First-principles data

Calculations on NiRh2AlC in P4/mmm with MACE-MPA-0 (machine-learned potential) yield a lowest optical phonon at the zone centre (negative if imaginary) of -86.78 cm⁻¹. With r²SCAN, we obtain for Ga2Au4Ge7 in Amm2 a shear modulus of 28 GPa and a Young's modulus of 75 GPa. With r²SCAN, we obtain for RhNa3H4 in Cmcm a r2SCAN gap without the coupling of 0.97 eV. With r²SCAN+rVV10, we obtain for Ba3Sn2Sb4 in C2/c a hole mass (at 12° from c) of 0.15 m_e, a hole mass (at 12° from the normal to the bc plane) of 0.91 m_e and a hole mass (along b) of 1.1 m_e. Calculations on electrons in Ag2SnF6 in P42/mnm with r²SCAN+SOC yield a Seebeck coefficient at 900 K (doping 1e+18 per cm³) of -550 μV/K, a Seebeck coefficient at 900 K (doping 1e+19 per cm³) of -354 μV/K and a Seebeck coefficient at 900 K (doping 1e+20 per cm³) of -170 μV/K. Calculations on InGa4AlNSb5 in Cm with PET-OMat-S (machine-learned potential) (remark: without LO-TO splitting) yield a highest zone-center phonon of 500 cm⁻¹. With r²SCAN, we obtain for Zn6Cu2Rh in C2/m (remark: metallic, and in good metals electrons carry most of the heat) a bulk over shear modulus of 2.94, a longitudinal sound speed of 4.64 km/s, a transverse sound speed of 2.25 km/s, a mean sound speed of 2.52 km/s, a Debye temperature of 318 K and a minimum lattice thermal conductivity of 0.91 W/(m K). As measured, SrZrO3 (Pnma) has a volume of 13.79 Å³/atom (diffraction). With PET-OMat-S (machine-learned potential), we obtain for SZO (SrZrO3) in R-3c a volume of 14.2 Å³ per atom. With r²SCAN, we obtain for a RuW2Se4(0 1 0) slab in P-1 (13.2 Å thick film) a surface electron affinity of 4.38 eV. With r²SCAN+rVV10, we obtain for KCsBr2F2 in I4mm an energy above hull of 35 meV/atom, a cohesive energy of 3.04 eV/atom and a density of 3.82 g/cm³. With r²SCAN+rVV10 shifted to the HSE06 gap, we obtain for Tl2Dy2ZrSe6 in C2/m a refractive index at 589 nm (nearly perpendicular to the bc plane) of 3.06, a refractive index at 589 nm (along b) of 3.20 and a refractive index at 589 nm (at 7° from c) of 3.32. Calculations on a Nb3SiC(0 0 1) slab in Cmcm (top layer Nb, then C) with r²SCAN yield a work function of 3.87 eV. Calculations on V2CrTe4 in C2/m with r²SCAN yield a largest atomic moment of 3.52 μB, a magnetisation of 0.54 T, a size of the spin polarisation at Fermi level of 99 % and a lead of parallel spins over the best other order of 10 meV per magnetic atom. Calculations on TlPdNd in P-62m with r²SCAN yield a resistivity times mean free path along worst axis of 28.2 ×10⁻¹⁶ Ω m². Calculations on Ruddlesden–Popper SnCs2I2Cl2 in I4/mmm with r²SCAN+rVV10 yield a formation energy of -1.60 eV per atom. In the lab, InP (F-43m) shows a defect level above the valence band of 41 meV (for Be, acceptor, cation site, photoluminescence). Calculations on substitutional Be on the In site (Be(In)) in zinc-blende indium phosphide in F-43m with HSE06 yield a transition level above valence band (0/-1) of 0.04 eV and a transition level below conduction band (0/-1) of 1.37 eV. Calculations on gallium germanium telluride (GaGeTe) in R-3m with r²SCAN+rVV10 yield a bulk over shear modulus of 1.45, a longitudinal sound speed of 3.43 km/s, a transverse sound speed of 2.05 km/s, a mean sound speed of 2.27 km/s, a Debye temperature of 224 K and a minimum lattice thermal conductivity of 0.46 W/(m K). With r²SCAN, we obtain for La3AlO in Pm-3m a magnetic moment of 0.00 μB per atom. Experiment gives ZnCs2Ge3Se8 (P212121) a band gap of 2.31 eV (orthorhombic). With G0W0 and the Bethe-Salpeter equation, for the lowest exciton, which may be dark or indirect, we obtain for ZnCs2Ge3Se8 in P2_12_12_1 (structure relaxed with r2SCAN+rVV10) a calculated optical gap of 2.58 eV. With HSE06, we obtain for barium hexaselenohypodiphosphate (Ba2P2Se6) in P2_1/c a least vertical distance from the electrons' band to the next, near its edge, in HSE06, up to 5 eV of 0.02 eV and a mean mass of the heavier carrier in HSE06 of 1.87 mₑ. Calculations on AlGaZn2Y4 in R-3m with r²SCAN (remark: metallic, and in good metals electrons carry most of the heat) yield a bulk over shear modulus of 1.55, a longitudinal sound speed of 4.89 km/s, a transverse sound speed of 2.88 km/s, a mean sound speed of 3.19 km/s, a Debye temperature of 334 K and a minimum lattice thermal conductivity of 0.73 W/(m K). With r²SCAN+rVV10, we obtain for AgAcBaS3 in Cmcm an electron density of states mass of 0.76 m_e, an effective density of conduction states at 300 K of 1.6e+19 per cm³, a distance to the next conduction band of 0.40 eV, a hole mass of 1.5 m_e, a hole density of states mass of 2.1 m_e and an effective density of valence states at 300 K of 7.6e+19 per cm³. Calculations on Ga4Al5 in Cmmm with r²SCAN yield a field gradient Vzz (Ga) of -2.17 ×10²¹ V/m², a field gradient's asymmetry (Ga) of 0.35, a quadrupole coupling size (Ga) of 8.96 MHz and a highest NQR line (Ga) of 4.57 MHz. With r²SCAN, we obtain for Ca6FeCrN6 in R3 a magnetic moment of 0.14 μB per atom. Calculations on AgLa2TlS4 in Cmcm with r²SCAN+rVV10 yield a quadrupole coupling size (La) of 15.3 MHz and a highest NQR line (La) of 3.17 MHz. With r²SCAN, we obtain for CaAsO3 in Cmcm a states at the Fermi level of 0.061 per eV per atom. Calculations on a Rb3O(21-30) slab in P6_3/mcm with r²SCAN+rVV10 yield a surface energy of 0.10 J/m². Calculations on Sn2GaIn2 in C2/m with r²SCAN yield a colour CIELAB (L*) of 95, a colour CIELAB (a*) of 0.00, a colour CIELAB (b*) of 0.00 and a colour CIELAB (C*) of 0.00. Calculations on Ni7MgP2 in I4/mmm with r²SCAN yield an elastic constant (C11) of 272 GPa, an elastic constant (C12) of 141 GPa, an elastic constant (C13) of 127 GPa, an elastic constant (C33) of 272 GPa, an elastic constant (C44) of 84.4 GPa and an elastic constant (C66) of 92.4 GPa. With HSE06+SOC, we obtain for the interface of In0.8125Ga0.1875P with In0.9375Al0.0625P, coherently strained to (110)-oriented InP an electron barrier from the first layer into the second of 0.0844 eV, a hole barrier from the first layer into the second of 0.0734 eV, a calculated first layer's gap of 1.31 eV and a calculated second layer's gap of 1.47 eV. Calculations on YNa3Si6O15 in C2/m with r²SCAN yield a bulk modulus of 72 GPa. With r²SCAN+rVV10, we obtain for TaIrNiTe2 in P6_3mc a density of 10.77 g/cm³, a cohesive energy of 5.43 eV/atom and a states at Fermi level of 0.89 per eV per atom.